First-principles data

With HSEsol, we obtain for orthorhombic BaCdGa₄O₈ (Imm2, No. 44) a computed bandgap energy of 4.08 eV.
With HSE, we obtain for tetragonal BaAgGa (P4/nmm, No. 129) a computed bandgap energy of 0.00 eV.
With HSE, we obtain for Tl2TiF6 (P-3m1) a computed bandgap energy of 5.12 eV.
With HSE12s, we obtain for the (110) surface of BaZnIn4 (Cmcm) (9.0 Å film) a computed bandgap energy of 0.00 eV.
With GGA-PBEsol, we obtain for tetragonal WNi₃In₂ (P4/mmm, No. 123) (lattice fixed to that of WNi₃Mg₂) a computed bandgap energy of 0.00 eV.
Calculations on HfZrB4 (P6/mmm) (1 + 1 superlattice) with HSE yield a computed bandgap energy of 0.00 eV.
Calculations on cubic ZrFeRhAl (F4̄3m, No. 216) with HSE yield a computed bandgap energy of 0.69 eV.
Calculations on trigonal W₂Si (P3̄1m, No. 162) (biaxial ε_∥ = +2%, (0001) plane) with HSE yield a computed bandgap energy of 0.00 eV.
Calculations on MgFe3(P2O7)2 (P21/c) with HSE yield a computed bandgap energy of 3.56 eV.
With r²SCANh, we obtain for tetragonal CdSnZn₂Te₄ (I4̄, No. 82) a computed bandgap energy of 1.01 eV.
Calculations on rhombohedral Ta₂Nb₃Ni (R3̄m, No. 166) with PBEsol+DMFT yield a computed bandgap energy of 0.00 eV.
With HSE, we obtain for Rb2PbNpS4 (P2/m) a computed bandgap energy of 1.83 eV.
With HSEsol, we obtain for monoclinic CrPd₃Au(110) (C2/c, No. 15) (8.6 Å thick film) (remark: not the ground state) a computed bandgap energy of 0.00 eV.
Calculations on monoclinic ordered CsCaAs₀.₂₅P₀.₂₅Sb₀.₅ (C2, No. 5) with GGA-PBEsol yield a computed bandgap energy of 1.63 eV.
Calculations on rhombohedral ScIn₃S₆ (R3, No. 146) (start: r²SCAN) with GW (G₀W₀@r²SCAN) yield a computed bandgap energy of 2.47 eV.
Calculations on cubic HfNb₃Co₈Ru₄ (Pm3̄m, No. 221) with HSE yield a computed bandgap energy of 0.00 eV.
Calculations on rhombohedral KAg₂BiCl₆ (R3̄, No. 148) with r²SCAN0 yield a computed bandgap energy of 5.53 eV.
With HSE, we obtain for a (100)-oriented slab of Sr₂ZnPAs (≈14-Å-thick layer, indices in the ordered crystal's lattice basis) a computed bandgap energy of 1.13 eV.
Calculations on monoclinic InAsS (P2₁/m, No. 11) with HSEsol yield a computed bandgap energy of 0.00 eV.
With HSE06+D3(BJ), we obtain for monoclinic BiSb₃STe₅ (Pm, No. 6) a computed bandgap energy of 0.22 eV.
Calculations on tetragonal SbVO₄ (I4₁/amd, No. 141) with HSE yield a computed bandgap energy of 2.46 eV.
Calculations on tetragonal KDyF₄ (P4/mmm, No. 123) with HSE (remark: 4f levels left out) yield a computed bandgap energy of 8.65 eV.
With HSE, we obtain for orthorhombic NbCu₂CoAl₂ (Pmma, No. 51) (-1% axial strain in the [010] direction) a computed bandgap energy of 0.00 eV.
With GW (G₀W₀@r²SCAN), we obtain for monoclinic ordered AgTe₀.₅S₁.₅ (Cc, No. 9) a computed bandgap energy of 2.21 eV.
With r²SCAN+U, we obtain for orthorhombic CsTlCu₂O₂ (Pmmn, No. 59) a computed bandgap energy of 2.01 eV.
Calculations on SrPbV2O8 (P-3) (on the lattice of SrGeV2O8) with rMGGAC yield a computed bandgap energy of 3.46 eV.
With optB86b-vdW, we obtain for rhombohedral ordered Cd₀.₇₅Mg₀.₂₅S₀.₅Te₀.₅ (R3m, No. 160) (remark: doubtful: the gap is so narrow that the bands may be crossed or inverted) a computed bandgap energy of 0.07 eV.
Calculations on monoclinic MgSnP₂O₈ (C2/m, No. 12) with MS-B86bl yield a computed bandgap energy of 3.53 eV.
With HSEsol, we obtain for CaAuAl2 (Cmcm) a computed bandgap energy of 0.00 eV.
With r²SCAN+D3, we obtain for tetragonal BaCuSeF (P4/nmm, No. 129) a computed bandgap energy of 1.72 eV. As measured, it has a band gap of 3.0 eV (optical measurement).
With HSE, we obtain for GeSc4Se7 (P-3m1) (+0.75% uniaxial strain along [11-20]) a computed bandgap energy of 1.65 eV.
With GGA-PBEsol, we obtain for tetragonal Na₂SrSbF (P4/mmm, No. 123) a computed bandgap energy of 0.84 eV.